First-principles data

Holes in the valence band of stannite CuInS4Zn2 was studied in r2SCAN + SOC (remark: The undoped crystal's own electrons and holes change the coefficient by 10 μV/K or more up to 10¹⁸ per cm³ at 900 K, and the second set's often at heavier doping and lower temperature too. Those values hang on the gap, and on giving electrons and holes the same relaxation time. r2SCAN usually makes a gap too narrow. HSE06 gives these bands a gap of 2.04 eV), where its highest power factor over relaxation time (300 K) equals 19 ×10¹⁰ W/(m K² s), its highest power factor over relaxation time (600 K) equals 46 ×10¹⁰ W/(m K² s) and its highest power factor over relaxation time (900 K) equals 58 ×10¹⁰ W/(m K² s).
C3H5NS2 (P-1) was studied in r2SCAN+rVV10 (remark: without LO-TO splitting), where its top optical phonon equals 3208 cm-1.
Within r2SCAN, Zn substituting for Pd in MnP-type PdSi (Pnma) (1 in 16) is found to have a lattice constant a of 5.584 Å, a lattice constant b of 3.446 Å, a lattice constant c of 6.150 Å, a mean distance from the doped site to its 10 nearest neighbours of 2.671 Å and a change in volume per atom of 0.236 %.
Within r2SCAN, a (100)-oriented Ga6Y surface (P4/nbm) (half a layer of YGa2 termination above 2 Ga) is found to have an outer atoms move out from slab middle (Y) of -0.24 Å and an outer atoms move out from slab middle (Ga) of -0.03 Å.
In2MnSSe3 (P1) was studied in r2SCAN+rVV10, where its energy above hull equals 24 meV/atom, its cohesive energy equals 3.62 eV/atom and its density equals 4.89 g/cm³.
A Si-on-Mg antisite defect (SiMg) in calcium magnesium metasilicate (CaMgSi2O6) (C2/c) (optimal growth conditions for forming the defect) was studied in r2SCAN with HSE06 band edges (remark: further charges may be stable), where its formation energy with Fermi level at valence band top (charge +2) equals -6.72 eV, its formation energy with Fermi level at valence band top (charge +1) equals -2.06 eV and its formation energy with Fermi level at valence band top (charge 0) equals 2.66 eV.
CrMnO6Sc2 (P21/c) was studied in r2SCAN+U, where its vibrational free energy (50 K) equals 71 meV/atom, its vibrational free energy (100 K) equals 71 meV/atom, its vibrational free energy (200 K) equals 64 meV/atom, its vibrational free energy (298 K) equals 51 meV/atom, its vibrational free energy (600 K) equals -24 meV/atom and its vibrational free energy (1000 K) equals -179 meV/atom.
Within r2SCAN, CdPd2Pr2 (P4/mbm) is found to have a nearest neighbours (Pd–Pd) of 2.80 Å, a nearest neighbours (Pr–Pd) of 2.95 Å and a nearest neighbours (Pd–Cd) of 3.08 Å.
CoMo3NPt (P213) was studied in r2SCAN, where its mean Bader basin volume (Mo) equals 12.9 Å³, its mean Bader basin volume (Co) equals 11.2 Å³, its mean Bader basin volume (Pt) equals 18.4 Å³ and its mean Bader basin volume (N) equals 8.5 Å³.
Within r2SCAN, Ag2Ga4Zr3 (C2/m) is found to have a states at the Fermi level per eV per atom of its element (Zr 4d) of 0.90, a states at the Fermi level per eV per atom of its element (Ag 4d) of 0.085, a states at the Fermi level per eV per atom of its element (Ga 4s) of 0.008 and a states at the Fermi level per eV per atom of its element (Ga 4p) of 0.19.
R-3m As(0001) on Fm-3m KF(100), fit 2 was studied in r2SCAN+rVV10, where its shortest distance across equals 3.40 Å and its interface dipole equals 0.306 eV.
A native Mo interstitial (Mo_i) in MoS4W (Cmm2) (optimal growth conditions for forming the defect) was studied in r2SCAN+rVV10 with HSE06 band edges, where its formation energy with Fermi level at valence band top (charge -3) equals 8.99 eV.
Within r2SCAN+rVV10, the (011) surface of K2NaGaP2 (Ibam) (ending in P over K) is found to have an outer atoms move out from slab middle (P) of -0.20 Å.
In experiments on Dy (P63/mmc), the C33 is 78.71 GPa (hexagonal, single crystal, 298 K), the C44 is 24.3 GPa (single crystal) and the C66 is 26.4 GPa (hexagonal, single crystal, 4.2 K). Within RPBE, hcp Dy (P63/mmc) is found to have an elastic constant C33 of 79.1 GPa, an elastic constant C44 of 25.3 GPa and an elastic constant C66 of 25.9 GPa.
Within PET-OMat-S (machine-learned potential), Al5Pt3 (C2/m) is found to have a shear modulus (Hill average) of 24.44 GPa, a Young's modulus (Hill average) of 68.46 GPa, a Poisson's ratio (Hill average) of 0.401, a longitudinal speed of sound in a polycrystal of 3.899 km/s, a transverse speed of sound in a polycrystal of 1.586 km/s and an elastic Debye temperature of 214.9 K.
CoSi2V2 (P4/mbm) was studied in SevenNet-0 (machine-learned potential), where its bulk modulus equals 189 GPa.
Within r2SCAN, Cl6Na2Ru (P21/c) is found to have a Neel temperature of 3.7 K, a mean field temperature of 9.5 K, a Curie Weiss temperature of 3.1 K, a magnon bandwidth of 5.4 meV and a fastest magnon speed of 1.1 km/s.
The (010) surface of CuIn2AsTe2 (Cc) was studied in the study of adsorption in HSE06+D4 (starting from r2SCAN+rVV10's structures), where its adsorption energy of H by HSE06+D4 equals 0.08 eV.
Experiment gives RbGeCl3 (P21/m) an optical gap of 3.9 eV (powder, UV-visible absorption edge). rubidium germanium chloride (RbGeCl3) (P21/m) was studied in HSE06, where its calculated band gap equals 4.62 eV.
Within r2SCAN+rVV10 and r2SCAN, Ag3NbSe4 (P-43m) is found to have an elastic constant (C11) of 51.7 GPa, an elastic constant (C12) of 11.0 GPa and an elastic constant (C44) of 6.1 GPa.
Within r2SCAN, As7Ga8P (F-43m) (absolute temperature 600 K) is found to have a frequency below which heat is carried (50%) of 48 cm-1 and a frequency below which heat is carried (90%) of 109 cm-1.
a (0001)-oriented AcAl3 surface (P63/mmc) (slab: large) was studied in r2SCAN, where its adsorption energy of F by r2SCAN equals -2.026 eV.
Within r2SCAN, Y2FeCoGe4 (Amm2) is found to have a density of 6.74 g/cm³.
Within r2SCAN, CuNb3O8 (P21/c) is found to have a mean electron mass of 5.20 m_e.
Ca5NpN5 (C2/m) was studied in r2SCAN, where its distance to the next valence band of its spin equals 0.37 eV.
Within r2SCAN, Cs3HO4Se (P-43m) is found to have a mean electronic relative permittivity of 2.573, a long-wavelength refractive index (mean over directions) of 1.604 and a birefringence (extraordinary less ordinary index) of 0.000.
Ag6AlSn (P4/mmm) was studied in r2SCAN, where its calculated band gap equals 0.00 eV.
Within r2SCAN+rVV10, C10H9ClN2O (P-1) is found to have an energy above hull of 279 meV/atom, a cohesive energy of 4.97 eV/atom and a density of 1.57 g/cm³.
Within HSE12s, CdPu3 (P4mm) is found to have a calculated band gap of 0.00 eV.
Within r2SCAN with HSE06 band edges, interstitial H in BaWO4 (P21/c) is found to have a zero phonon line (hole capture at charge 0) of 3.75 eV, a relaxation energy (hole capture at charge 0) of 0.89 eV, a mean phonon energy (hole capture at charge 0) of 90 meV, a classical barrier to nonradiative capture (hole capture at charge 0) of 2.27 eV, an emission peak if radiative (hole capture at charge 0) of 2.85 eV and an emission width at 300 K (hole capture at charge 0) of 0.69 eV.
MgP2Ra2 (Cmc21) was studied in r2SCAN + SOC, where its valence spin splitting equals 0.00 meV, its conduction spin splitting equals 0.00 meV and its conduction spin splitting coefficient α equals 0.11 eV Å.
Within r2SCAN, BTe4Zr4 (C2/m) is found to have a field gradient Vzz (B) of -0.26 ×10²¹ V/m², a field gradient's asymmetry (B) of 0.16, a quadrupole coupling size (B) of 0.254 MHz and a highest NQR line (B) of 0.127 MHz.